Calculations on monoclinic BaC$_2$ (barium dicarbide) [C2/c] with DFT (r2SCAN) (remark: doubtful: the cell isn't fully relaxed) yield a calculated E$_g$ (direct) of 2.673 eV.

With rMGGAC, we obtain for BiN2F5 [Immm] (+3.6% shear strain between [010] and [100]) a calculated E$_g$ (direct) of 3.450 eV.

With optB88-vdW, we obtain for tetragonal Al$_2$GaIn$_2$N$_5$ [I-4m2] a calculated E$_g$ (direct) of 1.179 eV.

With PBE0, we obtain for triclinic Ga$_2$MgSSe$_3$ [P1] a calculated E$_g$ (direct) of 3.724 eV.

Calculations on the (110) face of vacancy-ordered double perovskite rubidium hexabromopalladate(IV) (slab thickness = 3.6 Å) with HISS yield a calculated E$_g$ (direct) of 2.668 eV.

Calculations on monoclinic PtSn$_2$Se$_6$ [C2/m] with HSEsol yield a calculated E$_g$ (direct) of 1.530 eV.

Calculations on orthorhombic Cd$_2$MgS$_3$ [Cmc2$_1$] with DFT (PBEsol) yield a calculated E$_g$ (direct) of 1.817 eV.

With DFT (r2SCAN), we obtain for orthorhombic VCu$_2$RbS$_4$ [Ama2] (under +4.5% shear between [100] and [010]) a calculated E$_g$ (direct) of 1.392 eV. As measured, unstrained VCu2RbS4 (Ama2) has a band gap of 1.45 eV (optical measurement).

Calculations on chalcopyrite zinc tin diphosphide with MVS yield a calculated E$_g$ (direct) of 1.904 eV. As measured, it has a band gap of 1.6 eV (chalcopyrite, direct, approximate value).

With DFT-LDA, we obtain for BeTe [P42/mnm] a calculated E$_g$ (direct) of 2.204 eV. Measurements on BeTe (F-43m) find a smallest direct gap of 4.1 eV (298 K).

Calculations on monoclinic C$_2$H$_{12}$F$_6$N$_6$Ti [C2/m] ((001)-plane biaxial strain: +2.4%, cell clamped out of plane) with r2SCAN-L yield a calculated E$_g$ (direct) of 3.280 eV.

Calculations on rhombohedral B$_2$NP [R3m] (under biaxial strain of +4.5% in the (10-10) plane) with GW (G₀W₀@HSE06) yield a calculated E$_g$ (direct) of 1.934 eV.

With vdW-DF3-opt1, we obtain for hexagonal cadmium(II) sulfide (uniaxially strained by +2% along [0001]) a calculated E$_g$ (direct) of 0.918 eV. Experimentally, unstrained CdS (hexagonal, P63mc) has a band gap of 2.42 eV.

Calculations on double perovskite NbLa$_2$LiO$_6$ (uniaxially strained by +1% along [001]) with B1WC yield a calculated E$_g$ (direct) of 5.057 eV.

With hybrid DFT (HSE06), we obtain for rhombohedral MgCaPH [R-3m] a calculated E$_g$ (direct) of 3.140 eV and a directionally averaged hole effective mass (harmonic mean) of 0.408 m₀.

With HSE03, we obtain for C6N4 [P21/c] (at 2 GPa) a calculated E$_g$ (direct) of 2.770 eV.

Calculations on Mo3SSe4Te [Cm] (-1.2% biaxial strain in the (100) plane) with rVV10 yield a calculated E$_g$ (direct) of 1.198 eV.

With ωB97X, we obtain for rhombohedral HfCaN$_2$ [R-3m] a calculated E$_g$ (direct) of 7.018 eV.

Calculations on orthorhombic AlBP$_2$ [Pmn2$_1$] with hybrid DFT (HSE06) yield a calculated E$_g$ (direct) of 1.396 eV.

Calculations on monoclinic Sb$_2$S$_3$ (antimony(III) sulfide) [P2$_1$/m] with SOGGA11 yield a calculated E$_g$ (direct) of 0.932 eV. In experiments on Sb2S3 (Pnma), the smallest direct gap is 1.72 eV (single crystal, optical absorption).

With r2SCAN+D3(BJ)-ATM, we obtain for triclinic C$_{20}$Cl$_{14}$N$_4$ [P-1] (under an applied pressure of 3 GPa) a calculated E$_g$ (direct) of 1.325 eV.

Calculations on monoclinic ZrSe$_3$ (zirconium triselenide) [P2$_1$/m] (under biaxial strain of +1% in the (001) plane) with GFN1-xTB (tight binding) yield a calculated E$_g$ (direct) of 0.521 eV.

With sX-LDA, we obtain for Na2LiN9 [C2/m] a calculated E$_g$ (direct) of 4.923 eV.

Calculations on tetragonal Sr$_2$LiNTe [P4/mmm] with DFT (r2SCAN) yield a calculated E$_g$ (direct) of 0.421 eV.